{"compound": "CaAl2SiSn", "space_group": "P3m1", "method": "GGA-PBEsol", "remark": "without LO-TO splitting", "top optical phonon [cm-1]": 333}
{"compound": "La3SbO7", "space_group": "#63", "method": "r²SCAN", "remark": "without LO-TO splitting", "top optical phonon [cm-1]": 707}
{"compound": "Hf5Mg", "space_group": "#189", "method": "GGA-PBEsol", "remark": "without LO-TO splitting", "top optical phonon [cm-1]": 260}
{"compound": "IrMo2", "space_group": "#187", "method": "PET-OMat-S (machine-learned potential)", "remark": "without LO-TO splitting", "top optical phonon [cm-1]": 240}
{"compound": "Zn2MoO7Te", "space_group": "#4", "method": "r²SCAN", "remark": "without LO-TO splitting", "top optical phonon [cm-1]": 934}
{"compound": "ScAg5F8", "space_group": "#5", "method": "r²SCAN", "remark": "without LO-TO splitting", "top optical phonon [cm-1]": 484}
{"compound": "lead sulfide", "space_group": "#11", "system": "1.5 GPa", "method": "LDA", "remark": "without LO-TO splitting", "top optical phonon [cm-1]": 262, "experiment": "PbS (Fm-3m) at ambient pressure: highest zone-centre phonon 65 cm⁻¹ (at 300 K)"}
{"compound": "HgF2", "space_group": "Fm-3m", "method": "r²SCAN", "remark": "without LO-TO splitting", "top optical phonon [cm-1]": 243}
{"compound": "GaAl3P2As2", "space_group": "#38", "system": "-0.8% uniaxial strain parallel to [100]", "method": "r²SCAN", "remark": "without LO-TO splitting", "top optical phonon [cm-1]": 422}
{"compound": "Mg2Ge4S3Se3", "space_group": "#8", "method": "HSE", "remark": "without LO-TO splitting", "top optical phonon [cm-1]": 288}
{"compound": "In5PAs4", "space_group": "#119", "system": "+1.2% (001) biaxial strain", "method": "SevenNet-l3i5+D3(BJ) (machine-learned potential)", "remark": "without LO-TO splitting", "top optical phonon [cm-1]": 316}
{"compound": "AgIn2NiBiSb", "space_group": "C2", "system": "at 2 GPa", "method": "r²SCAN", "remark": "without LO-TO splitting", "top optical phonon [cm-1]": 162}
{"compound": "calcium carbide", "space_group": "#139", "method": "GGA-PBEsol", "remark": "without LO-TO splitting", "top optical phonon [cm-1]": 1862, "experiment": "highest zone-centre phonon 1860 cm⁻¹ (powder)"}
{"compound": "Cr3Ge", "space_group": "#223", "system": "-3% (001) biaxial strain", "method": "PET-OMAD-S (machine-learned potential)", "remark": "without LO-TO splitting", "top optical phonon [cm-1]": 376}
{"compound": "Ag7In", "space_group": "Fmmm", "method": "GGA-PBEsol", "remark": "without LO-TO splitting", "top optical phonon [cm-1]": 167}
{"compound": "TaBa2N3", "space_group": "#63", "method": "r²SCAN", "remark": "has imaginary modes; without LO-TO splitting", "top optical phonon [cm-1]": 992}
{"compound": "Pb4HgZnTe6", "space_group": "P3m1", "method": "GGA-PBEsol", "remark": "without LO-TO splitting", "top optical phonon [cm-1]": 163}
{"compound": "C2H7ClN4O5", "space_group": "#14", "system": "4 GPa", "method": "r2SCAN+D3(BJ)", "remark": "without LO-TO splitting", "top optical phonon [cm-1]": 3667}
{"compound": "4H hexagonal silver", "system": "+2% (0001) biaxial strain", "method": "LDA", "remark": "without LO-TO splitting", "top optical phonon [cm-1]": 193}
{"compound": "MoNbHf", "space_group": "#74", "method": "GGA-PBEsol", "remark": "without LO-TO splitting", "top optical phonon [cm-1]": 329}
{"compound": "Ba2LaRuO6", "space_group": "R-3", "system": "+2% uniaxial strain along [0001]", "method": "r²SCAN", "remark": "not the ground state; without LO-TO splitting", "top optical phonon [cm-1]": 739}
{"compound": "K3Rb3TeS2Se3", "space_group": "#146", "system": "-0.75% uniaxial strain parallel to [1-100]", "method": "PET-OMat-S (machine-learned potential)", "remark": "without LO-TO splitting", "top optical phonon [cm-1]": 348}
{"compound": "Be3CdS3Se", "space_group": "#25", "system": "+3% uniaxial strain parallel to [100]", "method": "GGA-PBEsol", "remark": "without LO-TO splitting", "top optical phonon [cm-1]": 596}
{"compound": "AlAu6Ta", "space_group": "#123", "system": "constrained to the TaPt6Al lattice", "method": "EAM (force field)", "remark": "without LO-TO splitting", "top optical phonon [cm-1]": 268}
{"compound": "In2AsPSe8", "space_group": "#1", "method": "r2SCAN+D3(BJ)", "remark": "without LO-TO splitting", "top optical phonon [cm-1]": 434}
{"compound": "AlIn3P2As2", "space_group": "#38", "method": "GGA-PBEsol", "remark": "without LO-TO splitting", "top optical phonon [cm-1]": 365}
{"compound": "BiCaSe3", "space_group": "#12", "method": "r²SCAN", "remark": "without LO-TO splitting", "top optical phonon [cm-1]": 214}
{"compound": "gallium monochloride", "space_group": "#63", "system": "+1.6% uniaxial strain parallel to [001]", "method": "PET-OMat-S+D3(BJ) (machine-learned potential)", "remark": "doubtful: it relaxed to a cell whose proportions differ from the given one's by over 8%; without LO-TO splitting", "top optical phonon [cm-1]": 308}
{"compound": "Mo8Ta3", "space_group": "#12", "method": "PET-MAD-S 1.6 (machine-learned potential)", "remark": "without LO-TO splitting", "top optical phonon [cm-1]": 237}
{"compound": "Cd4SSeTe2", "space_group": "#160", "method": "GGA-PBEsol", "remark": "without LO-TO splitting", "top optical phonon [cm-1]": 264}
{"compound": "warwickite-type MgScO4B", "method": "r²SCAN", "remark": "without LO-TO splitting", "top optical phonon [cm-1]": 1375}
{"compound": "cesium zirconium chloride", "space_group": "#164", "system": "+1% uniaxial strain parallel to [1-100]", "method": "PET-OMAD-S (machine-learned potential)", "remark": "without LO-TO splitting", "top optical phonon [cm-1]": 313}